r2SCAN gives B2 Rh3 (No. 43) a second-order elastic constant C11 of 378 GPa, a second-order elastic constant C12 of 131 GPa, a second-order elastic constant C13 of 187 GPa, a second-order elastic constant C22 of 358 GPa, a second-order elastic constant C23 of 259 GPa and a second-order elastic constant C33 of 307 GPa.
r2SCAN gives La2MgRh3Sn4 (P-4m2) a hyperbolic window width of 0.00 eV and a mean ε2 over 800–2500 nm (interband only, no Drude term) of 31.
HSE06 gives Cr1 Mg5 S6 (No. 12) a calculated direct gap E_g^dir of 2.17 eV.
r2SCAN predicts that Ga1 Ni4 Yb1 (No. 65) has a smallest nickel–nickel separation d_min of 2.42 Å, a minimum nickel–gallium bond distance d_min of 2.44 Å and a minimum ytterbium–nickel bond distance d_min of 2.77 Å.
r2SCAN+rVV10 predicts that the BeSe(110) (F-43m)/GdAlO3(110) (Pnma) interface, coincidence cell 3 has a work of separation W_sep of 1.17 J/m2, a shortest nearest-neighbour distance across the interface of 1.54 Å and an interface dipole Δ of 1.55 eV.
LDA predicts that Co1 Ga5 Lu1 (No. 123) (remark: doubtful: it includes the strain energy of another functional's geometry) has a formation energy of -0.51 eV atom⁻¹.
r2SCAN+U+rVV10 predicts that F5 Ir1 Ti1 (No. 2) has a formation energy of -2.76 eV atom⁻¹.
r2SCAN gives the (0001) surface of MgZr2C (P63/mmc) (ending in Mg over Zr) an electron work function of 3.89 eV.
r2SCAN gives GaAl3N4 (Pmn21) a mean Bader atomic volume of gallium of 9.1 Å3, a mean Bader atomic volume of aluminum of 3.8 Å3 and a mean Bader atomic volume of nitrogen of 16.2 Å3.
HSE06 predicts that Zr at the Sc position in a-O-Sc (40 at.% Sc, balance O) (remark: this method missed its lab check; a learned potential made the glass) has a SD of vertical charge transition level from E_VBM across defect sites (q: 0 → +1) of 0.29 eV and a SD of vertical charge transition level from E_VBM across defect sites (q: -1 → 0) of 0.28 eV.
r2SCAN+rVV10 with HSE06 band edges gives the YScO3(100) (Pnma)/InS(100) (Pnnm) interface a valence-band offset (YScO3 minus InS) of -1.06 eV and a conduction-band offset (YScO3 minus InS) of 3.36 eV.
r2SCAN gives ZrPd4Zn5 (P4/mmm) a formation energy of -0.52 eV atom⁻¹.
r2SCAN+rVV10 with HSE06 band edges predicts that the B vacancy in B2 Ba1 Se4 (No. 66) has a transition level ε(2+/1+) measured from the VBM of 0.17 eV, a transition level ε(2+/1+) measured down from the CBM of 2.37 eV, a transition level ε(1+/0) measured from the VBM of 0.79 eV, a transition level ε(1+/0) measured down from the CBM of 1.75 eV, a transition level ε(0/1-) measured from the VBM of 1.07 eV and a transition level ε(0/1-) measured down from the CBM of 1.47 eV.
r2SCAN gives FeNiRh (I4mm) a μ_Fe of 3.26 Bohr magnetons, a μ_Ni of 0.99 Bohr magnetons and a μ_Rh of 0.88 Bohr magnetons.
r2SCAN predicts that Co3 Ge4 Ru1 Sr2 (No. 115) has a second-order elastic constant C11 of 171 GPa, a second-order elastic constant C12 of 38.0 GPa, a second-order elastic constant C13 of 47.8 GPa, a second-order elastic constant C33 of 94.6 GPa, a second-order elastic constant C44 of 61.5 GPa and a second-order elastic constant C66 of 64.1 GPa.
rev-vdW-DF2 gives C1 Cu1 N1 O1 (No. 6) a V/N of 11.3 Å³ per atom.
r2SCAN+rVV10 gives Ag1 B1 Se2 (No. 2) a second-order elastic constant C45 of -0.2 GPa, a second-order elastic constant C46 of -0.8 GPa and a second-order elastic constant C56 of -2.0 GPa.
r2SCAN+rVV10 gives C8H8N8O7 (P-1) a carbon 2p occupation number per atom of 2.5, a DOS-weighted average of E − E_VBM over occupied C 2p states of -5.22 eV, a hydrogen 1s occupation number per atom of 0.6, a DOS-weighted average of E − E_VBM over occupied H 1s states of -6.37 eV, an oxygen 2p occupation number per atom of 4.4 and a DOS-weighted average of E − E_VBM over occupied O 2p states of -3.35 eV.
PBEsol predicts that Li2 O8 Ti3 Zn1 (No. 198) ((001) biaxial strain, ε = -1.6%) has a V/N of 10.2 Å³ per atom.
r2SCAN gives Ag1 La4 Mg1 (No. 123) a total magnetic moment per atom of 0.29 Bohr magnetons per atom.
HSE06 gives Li2GeO3 (Cmc21) a calculated electronic band gap of 5.67 eV. In the lab, it shows an optical gap of 6.0 eV.
r2SCAN predicts that Ge2 In1 Nb1 O8 (No. 119) has a second-order elastic constant C11 of 366 GPa, a second-order elastic constant C12 of 94.9 GPa, a second-order elastic constant C13 of 149 GPa, a second-order elastic constant C33 of 445 GPa, a second-order elastic constant C44 of 76.4 GPa and a second-order elastic constant C66 of 41.6 GPa.
r2SCAN+rVV10 shifted to the HSE06 gap predicts that C6H6N6O3 (No. 11) has an absorption threshold for vertical transitions at α = 1 μm⁻¹ of 3.38 eV, a calculated offset of the absorption onset above the band gap of 0.11 eV, an absorption threshold for vertical transitions at α = 10 μm⁻¹ of 3.60 eV, a coefficient of direct absorption for 589 nm light of 0.00 per μm and an ideal solar conversion efficiency of a 0.5 micron thick PV cell without phonon-assisted absorption of 1.8 %.
r2SCAN predicts that Ga1 Sn3 Sr1 (No. 12) has an imaginary dielectric function ε_2 (interband only) at 3 eV of 16 and an imaginary dielectric function ε_2 (interband only) at 5 eV of 4.8.
r2SCAN + spin-orbit coupling predicts that conduction-band electrons in hafnium diarsenide (No. 62) (remark: The undoped crystal's own electrons and holes change the coefficient by 10 μV/K or more up to 10²¹ per cm³ at 300 K, up to 10²¹ at 600 K and up to 10²¹ at 900 K, and the second set's often at heavier doping and lower temperature too. Those values hang on the overlap, and on giving electrons and holes the same relaxation time. r2SCAN can close a real gap) has a maximum power factor divided by relaxation time at 300 K of 3.1 ×10¹⁰ W/(m K² s), a maximum power factor divided by relaxation time at 600 K of 9.9 ×10¹⁰ W/(m K² s) and a maximum power factor divided by relaxation time at 900 K of 16 ×10¹⁰ W/(m K² s).
PBEsol + spin-orbit coupling predicts that CuAu-type NbIr has a Drude plasma frequency of 7.7 eV, an rms Fermi velocity of 0.65 ×10⁶ m/s, a logarithmic moment ω_ln of the Eliashberg function of 12 meV, a root-mean-square phonon energy ħω_2 weighted by electron–phonon coupling of 15 meV, a λ⟨(ħω)²⟩ of 200 meV² and a phonon energy at 50% of the integrated e-ph coupling strength λ of 13 meV.
r2SCAN gives Pu1 Se5 Y4 (No. 71) an yttrium 4d occupation number per atom of 2.1, a plutonium 6d occupation number per atom of 2.2, a plutonium 5f occupation number per atom of 5.7, a centroid of the occupied Pu 5f PDOS (E_F = 0) of -0.85 eV, a selenium 4p occupation number per atom of 4.5 and a centroid of the occupied Se 4p PDOS (E_F = 0) of -5.14 eV.
r2SCAN predicts that Mg1 Rh2 Y1 (No. 123) has a hyperbolic window width of 0.00 eV and a mean ε2 over 800–2500 nm (interband only, no Drude term) of 25.
r2SCAN gives Cu3 Pt3 Sc2 (No. 47) a R(450 nm) of 54 %, a R(550 nm) of 56 %, a R(633 nm) of 57 % and a R(650 nm) of 57 %.
r2SCAN predicts that the (021) O1 Ru1 Zr3 surface (No. 63) (a half layer of Zr termination above Zr and Ru and, on the other side, a half layer of Zr termination above O) has a mean surface excess energy per unit area of 1.97 J/m2 and a half the trace of the mean surface stress tensor (tensile positive) of 0.1 N/m.
AM05 gives Al1 Ba2 Mg3 (No. 166) a V/N of 30.4 Å³ per atom. As measured, Al1 Ba2 Mg3 (P63/mmc) has a volume of 29.41 Å³/atom (293 K, diffraction).
r2SCAN gives the (20-21) Mo1 N4 V3 surface (No. 187) a specific surface energy of 2.89 J/m2.